DFT results

HSE06 hybrid DFT run on InHgPSe (R3m, No. 160) finished: electronic part of the relative permittivity (εel) = 9.53, refractive index = 3.09, Δn = 0.094, R (below Eg) = 0.261, electronic polarizability αe = 19.1 Å³ per formula unit
HSE06 hybrid DFT run on AuBi3O6 (P2/m, No. 10) finished: electronic part of the relative permittivity (εel) = 5.89, refractive index = 2.43, Δn = 0.229, R (below Eg) = 0.173, electronic polarizability αe = 22.9 Å³ per formula unit
PBE0 run on B1 rubidium bromide finished: electronic part of the relative permittivity (εel) = 2.36 [lab value: electronic permittivity 2.3]
r²SCAN+U and HSE06 run on manganese(II) tetrafluoroborate (Mn(BF4)2) (Pnma, No. 62) (remark: has imaginary modes) finished: electronic part of the relative permittivity (εel) = 1.91, lattice contribution to the permittivity ε_latt = 3.02, refractive index = 1.38, Δn = 0.002, R (below Eg) = 0.026, electronic polarizability αe = 7.02 Å³ per formula unit
HSE06 hybrid DFT run on ZnNi4O5 (Immm) finished: electronic part of the relative permittivity (εel) = 4.94, refractive index = 2.22, Δn = 0.012, R (below Eg) = 0.144, electronic polarizability αe = 12.6 Å³ per formula unit
r2SCAN meta-GGA run on ScSbO4 (Cmmm, No. 65) finished: electronic part of the relative permittivity (εel) = 4.14, lattice contribution to the permittivity ε_latt = 9.36, refractive index = 2.04, Δn = 0.185, R (below Eg) = 0.116, electronic polarizability αe = 8.69 Å³ per formula unit
HSE06 hybrid DFT run on strontium pyroniobate (Sr2Nb2O7) (Cmcm, No. 63) finished: electronic part of the relative permittivity (εel) = 4.20, refractive index = 2.05, Δn = 0.098, R (below Eg) = 0.118, electronic polarizability αe = 19.0 Å³ per formula unit [lab value: Sr2Nb2O7 (Cmc21): refractive index 2.17 (at 589 nm, greatest principal value)]
HSE06 hybrid DFT run on Ag2Sr2TeSeF2 (P4mm, No. 99) finished: electronic part of the relative permittivity (εel) = 5.21, refractive index = 2.28, Δn = 0.265, R (below Eg) = 0.153, electronic polarizability αe = 23.9 Å³ per formula unit
r2SCAN meta-GGA run on Nb3CuO8 (P21/c, No. 14) finished: electronic part of the relative permittivity (εel) = 8.60, lattice contribution to the permittivity ε_latt = 32.4, refractive index = 2.93, Δn = 0.301, R (below Eg) = 0.241, electronic polarizability αe = 23.7 Å³ per formula unit
HSE06 hybrid DFT run on Tl3TaSe4 (I-43m) finished: electronic part of the relative permittivity (εel) = 7.09, refractive index = 2.66, Δn = 0.000, R (below Eg) = 0.206, electronic polarizability αe = 39.0 Å³ per formula unit
r²SCAN and r²SCAN+rVV10 run on As4Se2S3 (C2/c) (remark: has imaginary modes) finished: electronic part of the relative permittivity (εel) = 8.65, refractive index = 2.94, Δn = 0.728, R (below Eg) = 0.243, electronic polarizability αe = 39.6 Å³ per formula unit, maximum polar-mode LO frequency ωLO = 361 cm⁻¹
HSE06 hybrid DFT run on rhombohedral AlBiO3 (R3c, No. 161) finished: electronic part of the relative permittivity (εel) = 5.21, refractive index = 2.28, Δn = 0.048, R (below Eg) = 0.153, electronic polarizability αe = 7.76 Å³ per formula unit
HSE06 hybrid DFT run on Ba4LaIr3O12 (C2/m) finished: electronic part of the relative permittivity (εel) = 5.95, refractive index = 2.44, Δn = 0.766, R (below Eg) = 0.175, electronic polarizability αe = 45.6 Å³ per formula unit
HSE06, on the structure from r²SCAN+U run on Mg2MnTiO5 (Ima2) finished: electronic part of the relative permittivity (εel) = 3.80
HSE06 hybrid DFT run on Na3Rh(NO2)6 (R-3m) finished: electronic part of the relative permittivity (εel) = 2.73, refractive index = 1.65, Δn = 0.124, R (below Eg) = 0.061, electronic polarizability αe = 23.5 Å³ per formula unit
r²SCAN+U+rVV10 and HSE06 run on Mn(CO3)(SO4) (P21/m) (remark: has imaginary modes) finished: electronic part of the relative permittivity (εel) = 3.32, refractive index = 1.82, Δn = 0.260, R (below Eg) = 0.085, electronic polarizability αe = 12.3 Å³ per formula unit, maximum polar-mode LO frequency ωLO = 1784 cm⁻¹
HSE06 hybrid DFT run on strontium borohydride (Sr(BH4)2) (Pbcn, No. 60) finished: electronic part of the relative permittivity (εel) = 2.56, refractive index = 1.60, Δn = 0.041, R (below Eg) = 0.053, electronic polarizability αe = 9.11 Å³ per formula unit
HSE06 hybrid DFT run on CdI2-type TiCl2 (P-3m1) finished: electronic part of the relative permittivity (εel) = 3.44, refractive index = 1.86, Δn = 0.251, R (below Eg) = 0.090, electronic polarizability αe = 7.38 Å³ per formula unit
r2SCAN meta-GGA run on danburite (CaSi2B2O8) finished: electronic part of the relative permittivity (εel) = 2.70, lattice contribution to the permittivity ε_latt = 4.33, refractive index = 1.64, Δn = 0.004, R (below Eg) = 0.059, electronic polarizability αe = 11.8 Å³ per formula unit [lab value: refractive index 1.633 (danburite, at 589 nm), size of the birefringence 0.006 (danburite, single crystal, at 589 nm)]
HSE06 hybrid DFT run on Bi14O36Se5 (C2, No. 5) finished: electronic part of the relative permittivity (εel) = 4.62, refractive index = 2.15, Δn = 0.084, R (below Eg) = 0.133, electronic polarizability αe = 107 Å³ per formula unit
HSE06 hybrid DFT run on AgC4N3 (Ima2) finished: electronic part of the relative permittivity (εel) = 3.18, refractive index = 1.78, Δn = 0.319, R (below Eg) = 0.079, electronic polarizability αe = 11.9 Å³ per formula unit
HSE06 hybrid DFT run on Sn3WP6O24 (R3, No. 146) finished: electronic part of the relative permittivity (εel) = 2.82, refractive index = 1.68, Δn = 0.013, R (below Eg) = 0.064, electronic polarizability αe = 42.3 Å³ per formula unit
r2SCAN meta-GGA run on cesium hexafluorobismuthate (CsBiF6) (R-3, No. 148) finished: electronic part of the relative permittivity (εel) = 2.22, lattice contribution to the permittivity ε_latt = 2.89, refractive index = 1.49, Δn = 0.013, R (below Eg) = 0.039, electronic polarizability αe = 10.4 Å³ per formula unit
HSE06 hybrid DFT run on NiRb2O2 (I4/mmm, No. 139) finished: electronic part of the relative permittivity (εel) = 2.80, refractive index = 1.67, Δn = 0.173, R (below Eg) = 0.063, electronic polarizability αe = 10.1 Å³ per formula unit